DFT results

We ran MEAM (force field) on Co₄Ni [#71] (+2.4% isotropic strain within the (100) plane) and found that its atomic volume is 11.4 Å^3/atom.
We ran rev-vdW-DF2 on europium hexaboride (EuB₆) [#221] and found that its atomic volume is 10.1 Å^3/atom. Experimentally, it has a volume of 10.51 Å³/atom (diffraction).